Calculated properties

Calculations on Hf4Zr4N (space group P-3m1, trigonal) with PBEsol, quasi-harmonic to first order, at constant pressure yield a heat capacity at constant pressure at 300 K by PBEsol of 216.9 J/(mol K). With PBEsol, quasi-harmonic to first order, at constant pressure, we obtain for YbAg2Si2 (space group I4/mmm, tetragonal) a heat capacity at constant pressure at 300 K by PBEsol of 121.0 J/(mol K). With PET-OMAD-S (machine-learned potential), we obtain for YTaSe4 (space group P2/c, monoclinic) a lowest optical phonon at the zone centre (negative if imaginary) of 49.37 cm⁻¹, a mean linear thermal expansion coefficient at 300 K of 9.538 10⁻⁶/K, a mean Grüneisen parameter at 300 K of 1.112, a heat capacity at constant pressure at 300 K of 144.66 J/(mol K) and an entropy at 298.15 K of 232.86 J/(mol K). Calculations on Li2NiO2 (space group P-3m1, trigonal) with harmonic phonons (r²SCAN, with PBE+U's Born charges) yield a ratio of the lowest phonon gap's upper edge to its lower (1 if there is no gap) by r2SCAN of 1, a top of the phonon spectrum by r2SCAN of 728 cm⁻¹, a lowest optical phonon at Γ (negative if imaginary) by r2SCAN of 277 cm⁻¹ and a harmonic heat capacity at 298 K by r2SCAN of 90.0 J/(mol K). Calculations on zinc-blende InSb (space group F-43m) with DFT (PBEsol) yield a mean linear thermal expansion coefficient at 300 K of 5.292 10⁻⁶/K, a mean Grüneisen parameter at 300 K of 0.584, a heat capacity at constant pressure at 300 K of 48.50 J/(mol K) and an entropy at 298.15 K of 88.82 J/(mol K). In the lab, it shows a linear thermal expansion coefficient of 5.04 10⁻⁶/K (I, single crystal, 300 K), a Grüneisen parameter of 0.8, a heat capacity of 11.82 cal/(mol K) (298 K) and a standard entropy of 87.1 J/(mol K) (cubic, 298 K). With DFT (PBEsol), we obtain for ordered RbI0.5Br0.5 (space group P4/mmm, tetragonal) a mean linear thermal expansion coefficient at 300 K of 43.54 10⁻⁶/K, a mean Grüneisen parameter at 300 K of 1.727, a heat capacity at constant pressure at 300 K of 52.84 J/(mol K) and an entropy at 298.15 K of 115.38 J/(mol K). With r²SCAN, harmonic, we obtain for MgBe2N2 (space group P-3m1, trigonal) a ratio of the lowest phonon gap's upper edge to its lower (1 if there is no gap) by r2SCAN of 1, a zero-point energy by r2SCAN of 104.6 meV per atom and a vibrational entropy at 298 K by r2SCAN of 42.5 J/(mol K). With r²SCAN+U, quasi-harmonic to first order, at constant pressure, with the electrons' part, if any, we obtain for Ac2FeAlO6 (space group Fm-3m, cubic) a heat capacity at constant pressure at 300 K by r2SCAN+U of 204 J/(mol K). With self-consistent phonons (a learned potential corrected by r²SCAN, on DFT's structure as the potential relaxed it when warm), we obtain for BaCuScTe3 (space group Cmcm, orthorhombic) (temperature: 300) a vibrational entropy at 300 K by SCPH in a potential corrected to r2SCAN of 264.6 J/(mol K), a temperature from which it is stable by SCPH in a potential corrected to r2SCAN of 0.0 K and an anharmonicity σ, without zero-point motion, at 300 K by SCPH in a potential corrected to r2SCAN of 0.29. Calculations on L12 TiPd3 with PET-OMAD-S (machine-learned potential) yield a lowest optical phonon at the zone centre (negative if imaginary) of 139.4 cm⁻¹, a mean linear thermal expansion coefficient at 300 K of 12.44 10⁻⁶/K, a mean Grüneisen parameter at 300 K of 2.585, a heat capacity at constant pressure at 300 K of 97.60 J/(mol K) and an entropy at 298.15 K of 134.40 J/(mol K). With DFT (PBEsol), we obtain for In4As3N (space group P-43m, cubic) a mean linear thermal expansion coefficient at 300 K of 4.719 10⁻⁶/K, a mean Grüneisen parameter at 300 K of 0.607, a heat capacity at constant pressure at 300 K of 186.00 J/(mol K) and an entropy at 298.15 K of 292.48 J/(mol K). With DFT (PBEsol), we obtain for rock-salt CsF (space group Fm-3m, cubic) a mean linear thermal expansion coefficient at 300 K of 34.73 10⁻⁶/K, a mean Grüneisen parameter at 300 K of 1.776, a heat capacity at constant pressure at 300 K of 51.30 J/(mol K) and an entropy at 298.15 K of 92.40 J/(mol K). In the lab, CsF (Fm-3m) shows a linear thermal expansion coefficient of 32 10⁻⁶/K (298 K), a Grüneisen parameter of 1.49 (298.15 K, thermodynamic), a heat capacity of 51.1 J/(mol K) (298 K) and a standard entropy of 92.8 J/(mol K) (298.15 K, evaluated compilation). With DFT (PBEsol), we obtain for fluorite-type PtAl2 (space group Fm-3m) a lowest optical phonon at the zone centre (negative if imaginary) of 239.3 cm⁻¹, a mean linear thermal expansion coefficient at 300 K of 8.137 10⁻⁶/K, a mean Grüneisen parameter at 300 K of 1.534, a heat capacity at constant pressure at 300 K of 69.51 J/(mol K) and an entropy at 298.15 K of 87.84 J/(mol K). With r²SCAN+D4, harmonic, we obtain for LiAl(CN2)2 (space group Pbcn, orthorhombic) a ratio of the lowest phonon gap's upper edge to its lower (1 if there is no gap) by r2SCAN of 1.02, a zero-point energy by r2SCAN of 116.2 meV per atom and a vibrational entropy at 298 K by r2SCAN of 103.2 J/(mol K). With PBEsol, harmonic, we obtain for TiFeSb (space group P4/nmm, tetragonal) (element: Fe) a ratio of the lowest phonon gap's upper edge to its lower (1 if there is no gap) by PBEsol of 1, a zero-point energy by PBEsol of 33.8 meV per atom, a vibrational entropy at 298 K by PBEsol of 93.3 J/(mol K), a harmonic heat capacity at 298 K by PBEsol of 69.9 J/(mol K), a mean frequency of Fe's vibrations by PBEsol of 204 cm⁻¹ and a root-mean-square displacement of Fe along one axis at 298 K by PBEsol of 0.073 Å. With PET-OMAD-S (machine-learned potential), we obtain for ordered CdTe0.5S0.5 (space group Cm, monoclinic) a mean linear thermal expansion coefficient at 300 K of 4.611 10⁻⁶/K, a mean Grüneisen parameter at 300 K of 0.487, a heat capacity at constant pressure at 300 K of 47.80 J/(mol K) and an entropy at 298.15 K of 85.28 J/(mol K). Calculations on Rb2Cu2ZrS4 (space group P42/mcm) (element: Cu) with PBEsol, harmonic, at constant volume yield a harmonic heat capacity at 298 K by PBEsol of 208.8 J/(mol K). Calculations on Ti4As3 (space group I-43d, cubic) with PBEsol+DMFT at 600 K with a fixed double counting yield a magnetic ions' share of the states at the poorer edge of the gap by DMFT, taken as 0 if there is no gap or a wide band sets it of 0.0 % and an electronic heat capacity coefficient by DMFT of 18.9 mJ/(mol K²). With harmonic phonons (r²SCAN, with PBEsol+U's Born charges), we obtain for Ni(OH)2 (space group P41212, tetragonal) a ratio of the lowest phonon gap's upper edge to its lower (1 if there is no gap) by r2SCAN of 1.06, a zero-point energy by r2SCAN of 168.2 meV per atom, a vibrational entropy at 298 K by r2SCAN of 62.0 J/(mol K) and a harmonic heat capacity at 298 K by r2SCAN of 69.0 J/(mol K). As measured, Ni(OH)2 (P-3m1) has a heat capacity of 82 J/(mol K) (298.15 K, low-temperature calorimetry). As measured, Ni(OH)2 (P-3m1) has a standard entropy of 79.5 J/(mol K) (298 K). With PBEsol, harmonic, we obtain for LiSmSiO4 (space group I-4, tetragonal) a ratio of the lowest phonon gap's upper edge to its lower (1 if there is no gap) by PBEsol of 1.08, a zero-point energy by PBEsol of 81.9 meV per atom and a vibrational entropy at 298 K by PBEsol of 115.5 J/(mol K). With PBEsol, harmonic, at constant volume, we obtain for NaAu4Zn2 (space group I4/mmm) a harmonic heat capacity at 298 K by PBEsol of 169.4 J/(mol K). With PBEsol, harmonic, we obtain for Li2Ti2CO2 (space group R-3m, rhombohedral) a ratio of the lowest phonon gap's upper edge to its lower (1 if there is no gap) by PBEsol of 1.05, a zero-point energy by PBEsol of 79.6 meV per atom, a vibrational entropy at 298 K by PBEsol of 93.8 J/(mol K) and a harmonic heat capacity at 298 K by PBEsol of 122.5 J/(mol K). With PET-OMAD-S (machine-learned potential), we obtain for Ca4TeS3 (space group Pm-3m) a mean linear thermal expansion coefficient at 300 K of 16.02 10⁻⁶/K, a mean Grüneisen parameter at 300 K of 1.617, a heat capacity at constant pressure at 300 K of 192.40 J/(mol K) and an entropy at 298.15 K of 262.64 J/(mol K). Calculations on rock-salt RbI with PET-OMAD-S (machine-learned potential) yield a mean linear thermal expansion coefficient at 300 K of 44.63 10⁻⁶/K, a mean Grüneisen parameter at 300 K of 1.702, a heat capacity at constant pressure at 300 K of 52.96 J/(mol K) and an entropy at 298.15 K of 120.54 J/(mol K). In the lab, it shows a linear thermal expansion coefficient of 42 10⁻⁶/K (300 K), a Grüneisen parameter of 1.51 (300 K), a heat capacity of 53.18 J/(mol K) (298 K) and a standard entropy of 118 J/(mol K) (cubic, 298 K).